{"formula": "IrSrO3", "sg": "C2/c", "expt.": "IrSrO3 (Pnma): Sommerfeld coefficient 3 mJ/(mol K²)", "xc": "r²SCAN", "energy above hull [meV/atom]": 57, "cohesive energy [eV/atom]": 5.28, "states at Fermi level [per eV per atom]": 0.37, "unenhanced Sommerfeld coefficient [mJ/(mol K²)]": 4.35, "density [g/cm³]": 8.86, "formation energy with spin-orbit coupling [eV/atom]": -1.821}